When BeO (P63mc) at ambient pressure is measured, the volume is 6.90 Å³/atom (diffraction). We ran Tersoff (force field) on zinc-blende beryllia (under an applied pressure of 2 GPa) and found that its volume is 7.3 Å^3/atom.
When La4Ru4Si3Ge in I4mm is calculated with HISS, the calculated bandgap energy is 0.00 eV.
We ran r²SCAN+U shifted to the HSE06 gap on SrFe(CO3)2 in P-1 and found that its direct optical absorption coefficient α at λ = 589 nm is 0.00 per μm and its photovoltaic efficiency limit of a 0.5 μm film from direct optical transitions is 0.0 %.
We ran r²SCAN+rVV10 on 1L-ZrSeS/1L-PdSe2 and found that its interfacial binding energy (Eb) is 13.94 meV/Å², its interlayer spacing is 3.233 angstrom and its interface dipole is 0.10 eV.
We ran HSE06 on Cd2HgZn2Te5 in R3m and found that its calculated bandgap energy is 1.12 eV.
When AlInMgO4 in P4122 (at a temperature of 300 K) is calculated with r2SCAN, the κ_lat is 19 W/mK, the phonon thermal conductivity of the isotopically pure crystal is 19 W/mK, the lattice contribution to the thermal conductivity with 100 nm grains is 9.2 W/mK, the lattice thermal diffusivity is 6.9 mm²/s, the isochoric volumetric heat capacity is 2.76 MJ/(m³ K) and the Cv-weighted anharmonic phonon linewidth as % of frequency is 1.0.
We ran r²SCAN+rVV10 on AuSr2As in Fm-3m and found that its vibrational free energy F_vib at T = 50 K is 16 meV atom⁻¹, its vibrational free energy F_vib at T = 100 K is 7 meV atom⁻¹, its vibrational free energy F_vib at T = 200 K is -24 meV atom⁻¹, its vibrational free energy F_vib at T = 298 K is -68 meV atom⁻¹, its vibrational free energy F_vib at T = 600 K is -246 meV atom⁻¹ and its vibrational free energy F_vib at T = 1000 K is -543 meV atom⁻¹.
We ran r²SCAN+rVV10 shifted to the HSE06 gap on Sr3RaBr8 in I4/mmm and found that its static refractive index n(0) is 1.79, its high-frequency dielectric constant ε∞ is 3.22, its n(589 nm) is 1.83, its long-wavelength Δn is 0.000, its Δn at 589 nm is 0.000 and its Abbe number Vd is 36.
When ZnCo2Hf2 in Immm is calculated with r2SCAN, the Co–Co nearest-neighbor distance is 2.22 angstrom, the shortest Co–Zn bond length is 2.50 angstrom and the shortest Hf–Co bond length is 2.60 angstrom.
Experimentally, Cu3(PO4)2 (P-1) has an ordered moment of 0.68 μB (for Cu). When Cu3(PO4)2 (cupric phosphate) in P21/c is calculated with r²SCAN+U, the max. atomic-sphere spin moment ms is 0.75 μB, the splitting between spin-up and spin-down bands averaged over the top 1 eV of filled states is 0.021 eV, the average spin splitting within 1 eV above the conduction band minimum is 0.014 eV and the energy by which the best altermagnetic configuration is favored over the best non-altermagnetic one is 0.3 meV per magnetic atom.
When Co3Mn2Si in P63/mmc is calculated with PBEsol, the wavenumber of the lowest-lying optical phonon at the Brillouin zone centre (negative if imaginary) is 105.1 1/cm.
When Mg4RhIrSi2 in P-6m2 is calculated with r2SCAN, the EFG tensor eigenvalue Vzz for Rh is -1.44 ×10²¹ V/m² and the Rh quadrupolar asymmetry parameter ηQ is 0.00.
We ran r²SCAN+rVV10 on InAgTeSe in I212121 (remark: without LO-TO splitting) and found that its highest optical phonon frequency at Γ is 198 1/cm.
We ran PBEsol on CaLaNi2Si4 in Amm2 (+3% biaxial strain in the (100) plane, other dimensions held) and found that its wavenumber of the lowest-lying optical phonon at the Brillouin zone centre (negative if imaginary) is 107.7 1/cm.
Measurements on Cr2Ca3Si3O12 (Ia-3d) find a linear thermal expansion coefficient of 7.9 10⁻⁶/K (polycrystal, 300 K, zero-pressure value from P-V-T fit). We ran r²SCAN+U on Cr2Ca3Si3O12 in Ia-3d and found that its directionally averaged linear thermal expansion coefficient αL at 100 K is 2.3 ×10⁻⁶ K⁻¹, its directionally averaged linear thermal expansion coefficient αL at 200 K is 5.2 ×10⁻⁶ K⁻¹, its directionally averaged linear thermal expansion coefficient αL at 300 K is 6.8 ×10⁻⁶ K⁻¹, its directionally averaged linear thermal expansion coefficient αL at 400 K is 7.6 ×10⁻⁶ K⁻¹, its directionally averaged linear thermal expansion coefficient αL at 500 K is 8.1 ×10⁻⁶ K⁻¹ and its directionally averaged linear thermal expansion coefficient αL at 700 K is 8.7 ×10⁻⁶ K⁻¹.
We ran HSE06 with spin–orbit coupling on free holes in CuBaP in P63/mmc and found that its peak τ-scaled power factor σS²/τ at 300 K under the constraint abs(S) ≥ 100 μV K⁻¹ is 5.0 ×10¹⁰ W/(m K² s), its peak τ-scaled power factor σS²/τ at 600 K under the constraint abs(S) ≥ 100 μV K⁻¹ is 13 ×10¹⁰ W/(m K² s) and its peak τ-scaled power factor σS²/τ at 900 K under the constraint abs(S) ≥ 100 μV K⁻¹ is 21 ×10¹⁰ W/(m K² s).
When Li4Y3NpTe8 in R-3m is calculated with r²SCAN+rVV10, the volume is 28.8 Å^3/atom.
When NiAs-type chromium monotelluride is calculated with r2SCAN, the volume-normalised absorption cross-section of a small spherical particle in water over 400–700 nm is 16 μm²/μm³ and the volume-normalised absorption cross-section of a small spherical particle in water over 700–1350 nm is 17 μm²/μm³.
We ran r²SCAN+rVV10 on Ru(10-10) [P63/mmc] on top of K2MgH4(001) [I4/mmm] and found that its shortest nearest-neighbor distance across the interface is 1.72 angstrom and its interface dipole is 4.18 eV.
When ZnCaSrN2 in I4mm is calculated with r²SCAN with spin–orbit coupling (remark: The undoped crystal's own electrons and holes change the coefficient by 10 μV/K or more up to 10¹⁸ per cm³ at 900 K, and the second set's often at heavier doping and lower temperature too. Those values hang on the gap, and on giving electrons and holes the same relaxation time. r2SCAN usually makes a gap too narrow. HSE06 gives these bands a gap of 1.68 eV), the intrinsic Seebeck coefficient along the a axis at 600 K is 148 uV/K, the intrinsic Seebeck coefficient along the a axis at 900 K is 129 uV/K, the intrinsic c-axis thermopower at 600 K is -1053 uV/K and the intrinsic c-axis thermopower at 900 K is -833 uV/K.
We ran r²SCAN+rVV10 on Bi3In3Sr2 in Pmmm and found that its incompressibility is 41 GPa.
We ran Boltzmann equation in r²SCAN, with S's mass set to 79 on skutterudite Ir2Sn3S3 (temperature: 300, mass of: S, mass: 79.0) and found that its κl,avg (300 K, BTE, r2SCAN, mass of one element modified) is 6.94 W/mK, its largest principal value of the r2SCAN BTE lattice thermal conductivity tensor at 300 K with the mass of one element artificially altered is 7.51 W/mK, its minimum over directions of the lattice thermal conductivity κl at 300 K from r2SCAN Boltzmann transport with mass substitution on one element is 6.66 W/mK, its κL,max/κL,min at 300 K (r²SCAN, BTE, mass of one element modified) is 1.13, its mean phonon thermal conductivity of the isotopically pure crystal at 300 K from the Boltzmann transport equation in r2SCAN, with the mass of one element altered is 7.02 W/mK and its mean fractional linewidth ⟨Γ/ω⟩ at T = 300 K from the phonon BTE (r2SCAN, one element assigned a different mass) is 0.50 %.
When HfAs2O7 (hafnium pyroarsenate) in P21/c is calculated with r2SCAN, the volume is 15.6 Å^3/atom.
When Pt3CuAl2 in P4/mmm (on the lattice of Rh3CuAl2) is calculated with PBEsol, the average DOS within approximately ±0.2 eV of the Fermi level is 0.381 states/eV per atom, the free-carrier plasma energy averaged over all directions is 6.659 eV, the unscreened plasma energy in the basal plane is 6.791 eV, the c-axis unscreened plasma energy is 6.387 eV, the direction-averaged ρλ is 8.680 10⁻¹⁶ Ω m² and the ρλ perpendicular to the c-axis is 8.304 10⁻¹⁶ Ω m².
When Rh2Y2Si in C2/c is calculated with r2SCAN, the incompressibility is 114 GPa.
We ran r2SCAN on CrSbSe2 in R-3m and found that its E_form is -0.50 eV atom⁻¹.
When CaRu2SiGe in I4mm is calculated with HSE06, the incompressibility is 114 GPa.
We ran r2SCAN on Ag5YBa2S6 in C2/m (at a temperature of 300 K) and found that its κ_lat is 0.64 W/mK, its phonon thermal conductivity of the isotopically pure crystal is 0.64 W/mK, its lattice contribution to the thermal conductivity with 100 nm grains is 0.56 W/mK, its lattice thermal diffusivity is 0.38 mm²/s, its isochoric volumetric heat capacity is 1.69 MJ/(m³ K) and its Cv-weighted anharmonic phonon linewidth as % of frequency is 7.5.
When Ga3Cu4MgCa2 in P-4m2 is calculated with r2SCAN, the EFG tensor eigenvalue Vzz for Ca is 0.90 ×10²¹ V/m², the Ca quadrupolar asymmetry parameter ηQ is 0.39, the unsigned quadrupole coupling constant (QCC) of Ca is 0.892 MHz, the max. NQR freq. (Ca) is 0.188 MHz, the EFG tensor eigenvalue Vzz for Mg is 0.28 ×10²¹ V/m² and the Mg quadrupolar asymmetry parameter ηQ is 0.00.
When C5H5Cl2Ru in C2/c is calculated with r²SCAN+rVV10, the DOS effective mass md* of the conduction band is 13 mₑ, the 300 K effective density of conduction-band states NC is 1.2e+21 cm⁻³, the gap to the next-higher conduction band is 0.00 eV, the hole effective mass is 22 mₑ, the DOS effective mass m*_DOS (holes) is 22 mₑ and the effective DOS Nv (T = 300 K) is 2.6e+21 cm⁻³.
When Bi4Au4Sr3 in Immm is calculated with r²SCAN+rVV10, the ε″ (interband, 3 eV) is 14 and the ε″ (interband, 5 eV) is 6.4.
When MgCN2 (magnesium cyanamide) in P63/mmc (shear strain of +4.5% between the [1-100] and [0001] directions) is calculated with GW (G0W0@PBEsol), the calculated bandgap energy is 6.13 eV.